Task: estimate the r²SCAN result for orthorhombic TaNiGe in Pnma, No. 62.
Answer: average interband contribution to Im(ε) in the 800–2500 nm range 30

Q: What does r²SCAN give for tetragonal BaCo2AsP in I4mm, No. 107?
A: The magnetization M is 0.22 μB per atom.

Q: What does r²SCAN give for tetragonal ordered In4.5Ga0.5Bi in P4/mmm, No. 123?
A: The average In Bader charge is 0.08 e, the average Ga Bader charge is -0.10 e and the average Bi Bader charge is -0.30 e.

Q: What does r²SCAN give for tetragonal FeIr4Al3 in P4/mmm, No. 123?
A: The a-axis length is 4.246 Å and the length of lattice vector c is 5.978 Å.

Task: estimate the r2SCAN+U+rVV10 result for orthorhombic In2VBr4 in Pbam, No. 55.
Answer: distance to the convex hull 23 meV atom⁻¹ and ρ_calc 4.79 g/cm^3

Task: estimate the r²SCAN result for trigonal TlNb6Se8 in P-3, No. 147.
Answer: theoretical band gap 0.00 eV

Q: What does r2SCAN+rVV10 give for monoclinic ZrVS4 in C2/m, No. 12?
A: The ρ_calc is 3.68 g/cm^3.

Task: estimate the r2SCAN+U result for triclinic CrVMoO7 in P-1, No. 2 (remark: without LO-TO splitting).
Answer: highest phonon wavenumber at q = 0 (without LO–TO splitting) 1002 1/cm
Experiment gives it a highest zone-centre phonon of 982 cm⁻¹ (powder, FT-Raman spectroscopy).

Q: What does r2SCAN+rVV10 give for the Re (0001)/Ta3N5 (011) (pseudobrookite type) interface (remark: this method failed its lab check)?
A: The interfacial work of separation is 2.31 J/m², the Wad (capped at 2γ_metal) is 2.31 J/m² and the angle of contact is 106 deg.

Task: estimate the r²SCAN result for tetragonal NiCu8 in I4/mmm, No. 139.
Answer: modulus of rigidity 62.8 GPa, E 168 GPa, ν 0.34, ρ_calc 9.26 g/cm^3, bulk modulus under hydrostatic loading 171 GPa and elastic anisotropy (universal index) 1.8

Q: What does HSE give for rhombohedral C3H12BN in R3m, No. 160?
A: The theoretical band gap is 7.99 eV.

Q: What does r²SCAN give for hexagonal Hf6RhSb2 in P-62m, No. 189?
A: The average volume per atom is 21.0 Å³ per atom.

Q: What does r2SCAN+D3(BJ) give for monoclinic Y2In2Se5S in Cm, No. 8?
A: The lowest zone-center optical phonon frequency (negative if imaginary) is 30.50 1/cm.

Q: What does r²SCAN give for hexagonal Sc3Pt2CuIn3 in P-62m, No. 189?
A: The modulus of rigidity is 55.4 GPa, the E is 143 GPa, the ν is 0.29, the ρ_calc is 9.15 g/cm^3, the bulk modulus under hydrostatic loading is 112 GPa and the elastic anisotropy (universal index) is 0.46.

Task: estimate the r2SCAN+rVV10 with HSE06 band edges result for tetragonal Ca4P2O (001) deposited on tetragonal SnO2 (100).
Answer: valence band offset ΔEv (positive if lower in SnO2) 3.25 eV and conduction band offset ΔEc (positive if lower in SnO2) 2.43 eV

Task: estimate the r2SCAN+rVV10 result for I4/mmm ZrH2(101) on P63/mmc Ru(0001), fit 4.
Answer: interfacial work of separation 3.58 J/m², shortest distance across the interface 1.82 Å and contact potential Vc -1.21 eV

Task: estimate the r²SCAN result for monoclinic KYb(NH2)4 in C2/c, No. 15.
Answer: distance to the convex hull 0.0 meV atom⁻¹, crystal binding energy relative to isolated atoms 3.47 eV/atom, ρ_calc 3.06 g/cm^3 and formation energy per atom including spin-orbit coupling -0.565 eV/atom

Q: What does r2SCAN+rVV10 give for cubic ordered Hg0.75Cd0.25Te in P-43m, No. 215?
A: The 1D u_rms(Hg) at 298 K is 0.206 Å, the 1D u_rms(Cd) at 298 K is 0.167 Å and the 1D u_rms(Te) at 298 K is 0.150 Å.

Task: estimate the r²SCAN result for orthorhombic Hf4AgN2 in Cmcm, No. 63.
Answer: average interband contribution to Im(ε) in the 800–2500 nm range 29

Task: estimate the r2SCAN shifted to the HSE06 gap result for monoclinic Na2ZnCl2F2 in C2/m, No. 12.
Answer: refractive index at 589 nm for light polarized at 57° to a 1.57, index of refraction at 589 nm for light polarized 26° from the c-axis 1.63 and n (E ∥ b, λ = 589 nm) 1.65

Task: estimate the r²SCAN result for monoclinic BaCrTeO6 in C2, No. 5.
Answer: modulus of rigidity 38 GPa and E 101 GPa

Task: estimate the r²SCAN result for RaFe2OS2 in Pmmn.
Answer: VB1–VB2 splitting in the spin channel of the VBM 0.00 eV

Q: What does r2SCAN+rVV10 give for orthorhombic GaTiSe3 in Pnma, No. 62?
A: The Ga–Se nearest-neighbor distance is 2.38 Å and the Ti–Se nearest-neighbor distance is 2.53 Å.

Task: estimate the r²SCAN result for orthorhombic Cu2MnSe4 in Imma, No. 74.
Answer: average Cu Bader charge 0.52 e, average Mn Bader charge 1.16 e and average Se Bader charge -0.55 e

Q: What does r2SCAN+rVV10 give for monoclinic B2S3 in P21/c, No. 14?
A: The per cent change in a-axis length for a unit-cell volume change of 1 per cent is 0.58, the per cent change in b-axis length for a unit-cell volume change of 1 per cent is 0.14 and the percent c-axis strain at 1% volumetric strain is 0.24.

Task: estimate the r²SCAN result for rhombohedral Na2Hg(CO3)2 in R-3, No. 148.
Answer: distance to the convex hull 15 meV atom⁻¹, crystal binding energy relative to isolated atoms 4.65 eV/atom, ρ_calc 4.67 g/cm^3 and formation energy per atom including spin-orbit coupling -1.478 eV/atom

Task: estimate the r2SCAN+rVV10 result for cubic Ge (111) deposited on hexagonal InGaO3 (0001), lattice match 2.
Answer: interfacial work of separation 1.34 J/m², shortest distance across the interface 1.87 Å and dipole-induced potential shift at the interface 0.799 eV

Task: estimate the r2SCAN+rVV10 with HSE06 band edges result for Zn-site Mn (Mn_Zn) in monoclinic ordered Cd0.5Zn0.5Te in Cm, No. 8 (lattice site 2a (0.49 0 0.49), growth environment most favourable for its incorporation).
Answer: defect formation energy of the -1 charge state for EF at the valence band edge 2.50 eV

Q: What does GGA-PBEsol give for HfRh6Al5 in Cmmm (remark: without LO-TO splitting)?
A: The highest phonon wavenumber at q = 0 (without LO–TO splitting) is 370 1/cm.

Task: estimate the r²SCAN result for hexagonal La3WO6(BO3) in P63, No. 173 (absolute temperature 300 K).
Answer: phonon thermal conductivity in the a direction inside one 100 nm grain 1.0 W m-1 K-1, lattice thermal conductivity κL of an individual 100 nm crystallite along the b axis 1.0 W m-1 K-1 and single-grain lattice thermal conductivity κl (c axis, 100 nm grain) 1.3 W m-1 K-1

Task: estimate the r2SCAN+rVV10 result for monoclinic RaBi2O4 in C2/m, No. 12.
Answer: in-plane electron effective mass 0.37 mₑ, conduction-band density-of-states effective mass 1.1 mₑ, conduction-band effective DOS at room temperature 2.8e+19 per cm³, splitting between the lowest and second-lowest conduction bands 0.43 eV, valence-band hole effective mass 2.1 mₑ and hole mass mh along the layers 2.0 mₑ

Q: What does r2SCAN+SOC give for LuICl2 in C2/m?
A: The energy separation of the spin-split valence bands is 0.00 meV, the linear spin-splitting coefficient for holes is 0.00 eV Å, the CB spin splitting is 0.00 meV and the SOC-induced spin-splitting parameter α (conduction band) is 0.00 eV Å.